Simulation summary

r²SCAN gives K2ZnSnO4 (space group I-4) a distance to the convex hull of 26 meV atom⁻¹, an atomisation energy per atom of 3.94 eV atom⁻¹, a mass per unit volume of 4.10 g/cm³ and a formation energy per atom including spin-orbit coupling of -1.717 eV atom⁻¹.
r²SCAN predicts that YBi12O20 (space group I23, cubic) has a DOS at the Fermi level of 0.37 per eV per atom.
HSE gives α2-Ti3Ga a theoretical band gap of 0.0 eV.
HSEsol gives AgCuIn2Se4(1 0 0) surface (space group I-42m, tetragonal) (film thickness 5.9 Å) a CBM depth below vacuum of 4.8 eV.
a search for hops corrected in HSE06 (with a learned potential, which alone relaxed some or all structures) predicts that orthorhombic perovskite SmFeO3 (ion: O, by: vacancy, directions: 1) (remark: here with no correction for the supercell's size) has an O vacancy migration barrier along the lowest-energy path (HSE06) of 0.53 eV.
r2SCAN+U predicts that Zn2Fe3CrO8 (space group R-3m, rhombohedral) has an elastic tensor component C11 of 304 GPa, an elastic tensor component C12 of 140 GPa, an elastic tensor component C13 of 124 GPa, an elastic tensor component C33 of 308 GPa, an elastic tensor component C44 of 66.0 GPa and an elastic tensor component C14 of 17.3 GPa.
r²SCAN predicts that ZrNi9Sn2 (space group P4/mmm, tetragonal) has a nearest-neighbour Ni–Ni distance of 2.59 Å, a NN Ni–Sn separation of 2.61 Å and a NN Zr–Ni separation of 2.62 Å.
r2SCAN with HSE06 band edges predicts that chlorine replacing sulfur (Cl_S) in SrY2S4 (space group Pnma, orthorhombic) (crystallographic site 4c, frac. coords. [0.48, 0.25, 0.28]) has a donor level (1+/0) above Ev of 2.73 eV and a donor level (1+/0) below Ec of 0.03 eV.
r2SCAN+rVV10 gives La8GeSb3Te4 (space group R-3m, rhombohedral) a magnitude of e²qQ/h at the Sb site of 23.4 MHz and a highest nuclear quadrupole resonance frequency of antimony of 6.73 MHz.
r²SCAN gives Hf3N2 (space group Immm, orthorhombic) a mass per unit volume of 13.43 g/cm³, a ΔE vs. competing phases of 73 meV atom⁻¹, an atomisation energy per atom of 7.27 eV atom⁻¹ and an electronic density of states at the Fermi level N(EF) of 0.42 per eV per atom.
LDA gives In2PbCl2Br2 (space group C2/m, monoclinic) ((001) biaxial strain, ε = -2.4%) a harmonic average of the effective mass of holes over crystal directions of 0.605 m0.
r²SCAN predicts that Zr5C4O (space group Immm, orthorhombic) has an atomic volume of 13 Å³/atom.
HSEsol gives selenium replacing sulfur (Se_S) (2-fold site) in CuPS3 (space group P4_2/mnm, tetragonal) (1 out of 24) a theoretical largest Eg near the Fermi energy of 2.166 eV and a theoretical electronic gap between occupied and empty levels of 2.166 eV. Measurements on undoped CuPS3 (P42/mnm) find a band gap of 2.2 eV (298 K, UV-vis diffuse reflectance).
r²SCAN predicts that Y6AuIn5 (space group Cmmm, orthorhombic) has a reflectivity for light of wavelength 450 nm of 57 %, a reflectivity for light of wavelength 550 nm of 56 %, a reflectivity for light of wavelength 633 nm of 58 % and a reflectivity for light of wavelength 650 nm of 58 %.
r2SCAN+U gives BaCoOsO6 (space group P312) (at 600 K) a phonon thermal conductivity along the a axis of 3.2 W/mK, a LTC along the b-axis of 3.2 W/mK and a lattice thermal conductivity along the c axis of 1.6 W/mK.
HISS gives ZnTiN2 (space group P3m1) a theoretical Eg (HISS) of 2.66 eV and a theoretical smallest vertical gap relative to the band gap Eg, both from HISS of 0.36 eV.